| crystal | space group | system | method | remark | result | experiment |
|---|---|---|---|---|---|---|
| tetragonal CuGaTe2 (110) with a trigonal Sb2Te (0001) overlayer | - | - | r2SCAN+rVV10 with HSE06 band edges | this method failed a lab check: a barrier's change between two metals on one substrate | Schottky barrier to the conduction band 0.79 eV; Schottky barrier to the valence band 0.41 eV | - |
| Ru-Co-Zn compound RuCo6Zn | #123 | - | MACE-MPA-0 (machine-learned potential) | - | volume per atom 11.7 Å3/atom | - |
| copper zinc oxide (Cu2ZnO3) | #59 | - | r2SCAN | - | total magnetic moment per atom 0.00 μ_B/atom | - |
| TaPd4Cu3 | I4/mmm | - | r2SCAN | - | formation energy -0.25 eV per atom | - |
| ordered In0.25Ga0.75P0.25Sb0.75 | #25 | - | r2SCAN | - | formation energy -0.26 eV per atom | - |
| Sr-Ru-Ga compound SrRu2Ga3 | #63 | - | r2SCAN | - | volume per atom 18.8 Å3/atom | - |
| CdHfO3 | R-3 | on the lattice of MgHfO3 | DD-RSH-CAM | - | computed direct gap E_g,dir 6.755 eV | - |
| hafnium germanide (Hf3Ge) | #1 | - | LDA | - | N(E) within ~0.4 eV of E_F 0.882 states/eV per atom | - |
| barium manganese gallium sulfide (Ba2MnGaS5) | #36 | - | r2SCAN+rVV10 | - | electron effective mass for density of states calculations 3.4 m0; electron effective density of states (Nc) at room temperature 1.6e+20 cm^-3; gap to the next-higher conduction band in the same spin channel 1.19 eV; effective mass of holes 2.0 m0; density-of-states mass m_d* for holes 4.1 m0; valence band effective density of states N_v at room temperature 2.1e+20 cm^-3 | - |
| B2 H6 Sr1 | #160 | - | r2SCAN+rVV10 | - | volume per atom 10.2 Å3/atom | - |
| Hf4GaGeC2 | P-6m2 | - | r2SCAN | - | modulus of rigidity (G) 109 GPa; Young's modulus of elasticity 266 GPa; Poisson's ratio 0.22; theoretical density 11.4 g/cc; modulus of hydrostatic compression 157 GPa; universal anisotropy index A^U 0.02 | - |
| Ti-Pd-Zn compound Ti4Pd2Zn | #166 | - | r2SCAN | - | largest on-site spin moment (sphere-integrated) 0.87 Bohr magnetons | - |
| Sc-Rh-Ni compound Sc2RhNi | #123 | - | r2SCAN+rVV10 | - | formation energy -0.77 eV per atom | - |
| Ag2Ga2TeSe3 | C2 | Se vacancy, site 4c at 0.25 0.23 0.29 | HSE06 | - | (2+/0) level relative to the valence band maximum 0.43 eV; (2+/0) level's depth below the conduction band minimum 0.93 eV; (0/−) level relative to the valence band maximum 1.09 eV; (0/−) level's depth below the conduction band minimum 0.28 eV | - |
| niobium telluride (Nb9Te8) | #1 | - | r2SCAN | - | elastic constant C11 74.9 GPa; elastic constant C13 33.7 GPa; elastic constant C22 132 GPa; elastic constant C33 112 GPa | - |
| Sn3SbF9 | Pbcm | - | r2SCAN | without LO-TO splitting | highest-frequency Γ mode without LO–TO splitting 568 cm^-1 | - |
| Ni1 O4 P1 | #33 | - | r2SCAN+U | - | energy above the convex hull 197 meV/atom; theoretical density 3.03 g/cc | - |
| Ag1 Al1 Ge1 Se4 | #82 | - | r2SCAN+rVV10 | - | average partial charge on silver by Bader partitioning 0.33 e; average partial charge on aluminum by Bader partitioning 2.21 e; average partial charge on germanium by Bader partitioning 1.04 e; average partial charge on selenium by Bader partitioning -0.89 e | - |
| Y-Sc-Al compound YSc2Al6 | #191 | - | r2SCAN | - | zz component of the Al electric-field-gradient tensor in its principal axis system 1.95 ×10²¹ V/m²; η_Q(Al) 0.46; absolute value of the nuclear quadrupole coupling constant of aluminum 6.92 MHz; frequency of the uppermost Al NQR line 2.00 MHz | - |
| wurtzite AlN | P63mc | O on N's site next to a vacancy of N | HSE06 | - | E_bind (positive if bound) for Fermi level in the middle of the gap -0.53 eV; E_bind (positive if bound) for Fermi level at the conduction band minimum 1.30 eV; E_bind (positive if bound) for neutral defects 1.62 eV | - |
| V-Co compound V4Co5 | #139 | - | r2SCAN+SOC | - | V orbital moment for magnetization along the a axis -0.005 Bohr magnetons | - |
| V5Al | Cmmm | at 10 GPa | HISS | - | lowest optical phonon frequency at Γ (imaginary shown as negative) 165.1 cm^-1 | - |
| LiInSi2O6 | C2/c | - | r2SCAN | - | modulus of rigidity (G) 62 GPa; Young's modulus of elasticity 157 GPa | - |
| lithium zinc gallium arsenide (LiZnGaAs2) | #115 | - | r2SCAN | - | modulus of rigidity (G) 47 GPa; Young's modulus of elasticity 113 GPa | - |
| ScFe6Ga6 | Immm | - | r2SCAN | - | ΔV_ZP/V_static 0.60 % of volume; V(300 K) 14.04 Å3/atom; density ρ at room temperature 7.26 g/cc; bulk modulus K_0 in the static approximation 121 GPa; modulus of hydrostatic compression at a temperature of 0 K 117 GPa; modulus of hydrostatic compression at a temperature of 300 K 113 GPa | volume = 13.99 Å³/atom (diffraction) |
| alpha-Bi2O3 | P21/c | O vacancy, site 4e at 0.28 0.2 0.21, in the growth that favours it most | r2SCAN with HSE06 band edges | further charges may be stable | defect formation energy at the valence band maximum (q = +2) -2.76 eV; defect formation energy at the valence band maximum (q = +1) -0.60 eV; defect formation energy at the valence band maximum (q = 0) 1.47 eV; defect formation energy at the valence band maximum (q = -1) 4.29 eV; defect formation energy at the valence band maximum (q = -2) 6.90 eV | - |
| BaAg4Al9 | I4/mcm | - | r2SCAN | - | n(Ba 5p) per atom summed over filled states 6.0; barium 5p band centre (filled states only, Fermi level at zero) -14.01 eV; n(Ag 4d) per atom summed over filled states 9.7; silver 4d band centre (filled states only, Fermi level at zero) -6.20 eV; n(Al 3p) per atom summed over filled states 2.4; aluminum 3p band centre (filled states only, Fermi level at zero) -4.18 eV | - |
| copper platinum sulfide (CuPt2S4) | #10 | at 300 K | r2SCAN | - | third-order force as a percentage of the second-order force for classical thermal displacements 14; percent of heat-carrying phonon scattering due to four-phonon processes 11; coherence contribution to lattice thermal conductivity in percent 1 | - |
| geikielite (MgTiO3) | - | Pm atom occupying a Mg lattice site (PmMg) | r2SCAN with HSE06 band edges | further charges may be stable | ZPL position for hole capture by a center of charge 0 4.21 eV; Franck–Condon relaxation energy on hole trapping by the 0 charge state 0.98 eV; average phonon energy ⟨ħω⟩ for hole trapping at a defect of charge 0 72 meV; Huang–Rhys factor S (lower bound, hole capture, q = 0) 13.6; classical barrier for nonradiative hole capture in charge state 0 2.64 eV; free-to-bound emission peak (radiative hole capture, initial q = 0) 3.22 eV | - |
| Ba-Sr-Ir compound BaSr4Ir | #15 | - | r2SCAN | - | volume magnetization μ_0M 0.018 T; spin polarization at the Fermi level 0.0 % | - |
| HfNBr on ZrNCl | - | - | r2SCAN+rVV10 with HSE06 band edges | - | conduction band step from ZrNCl to HfNBr 0.524 eV | - |
| Cs-Rb-Zn-Pb compound CsRbZnPb | #62 | - | HSE06 | - | total magnetic moment per atom 0.00 μ_B/atom | - |